Y2Pb (P4/nmm, #129) | LDA | energy of formation -0.5 eV per atom
Hf6Rh8NiPt (I4/mmm, #139) | PBEsol | density of states within about 0.4 eV of the Fermi level 0.531 states/eV per atom | energy of mixing from Hf3Rh4Ni and Hf3Rh4Pt in the P4/mmm structure -15.65 meV/atom
Fe3Sn (P63/mmc, #194) | mBEEF | density of states within about 0.4 eV of the Fermi level 0.550 states/eV per atom | spin polarisation near the Fermi level -23.67 % | largest spin moment on one atom 2.540 μB [measured: ordered moment 2.27 μB (single crystal, for Fe, 2 K, SQUID saturation magnetisation per Fe)]
HgAlIO6 (P-31c) | r2SCAN shifted to the HSE06 gap | refractive index at long wavelengths 1.98 | electronic permittivity 3.94 | refractive index at 589 nm 2.04 | birefringence at long wavelengths 0.004 | birefringence at 589 nm 0.003 | onset of direct absorption at 1 per μm 3.53 eV
Rb3In(OH)6 (R-3c, #167) | r2SCAN | volume 14 Å³ per atom
Na8Si7O18 (R-3m, #166), missing O atom, Wyckoff position 18h (0.08, 0.92, 0.09) | r2SCAN with HSE06 band edges (remark: The perfect crystal gains by a distortion that a defect or a carrier set off in another calculation, so it is probably unstable at 0 K, and these numbers are for the undistorted form) | emission width at 300 K (hole capture at charge 0) 0.90 eV
Rh2CuGa (P4/mmm) | r2SCAN | electrons per atom (filled shells, Ga 4p) 2.1 | band centre from the Fermi level (filled shells, Ga 4p) -4.05 eV
antifluorite Mg2Ge (Fm-3m, #225), Sc substitutional on Mg | r2SCAN with HSE06 band edges | transition level above valence band (+1/0) 0.50 eV | transition level below conduction band (+1/0) 0.01 eV
TiPtGa2 (P4/mmm) | r2SCAN | states at the Fermi level per eV per atom of its element (Ti 3d) 1.14 | states at the Fermi level per eV per atom of its element (Pt 5d) 0.31 | states at the Fermi level per eV per atom of its element (Ga 4s) 0.022 | states at the Fermi level per eV per atom of its element (Ga 4p) 0.14
CuZn2(AsO4)2(11-1) surface (P-1, #2), top layer O, then O and ZnO, from the bulk band edges | r2SCAN | surface electron affinity 6.6 eV
GdPt (Pnma, #62) | revPBE+D3 | energy of formation -1.2 eV per atom [measured: formation enthalpy -218.6 kJ/mol (powder, direct synthesis calorimetry)]
Rb3LuBr4Cl2 (P-1, #2) | PET-OMat-S+D3(BJ) (machine-learned potential) | bulk modulus 14 GPa
Sr2ZnS3 (Pnma), Zn vacancy | r2SCAN with HSE06 band edges | unpaired electrons (charge +2) 0.00 | unpaired electrons (charge 0) 0.00 | unpaired electrons (charge -1) 1 | unpaired electrons (charge -2) 0.00
MnZrSnO6 (P42nm), at 600 K | r2SCAN+U | lattice thermal conductivity within one 100 nm grain (a) 5.5 W/(m K) | lattice thermal conductivity within one 100 nm grain (b) 5.5 W/(m K) | lattice thermal conductivity within one 100 nm grain (c) 5.0 W/(m K)
P-3m1 MgI2(0001) on Fd-3m Ge(111) | r2SCAN+rVV10 | work of separation 0.404 J/m² | shortest distance across 3.78 Å | interface dipole -0.437 eV
Pa2SI8 (C2/m, #12) | r2SCAN+rVV10 | computed least direct gap 1.30 eV | computed band gap with spin-orbit coupling 1.04 eV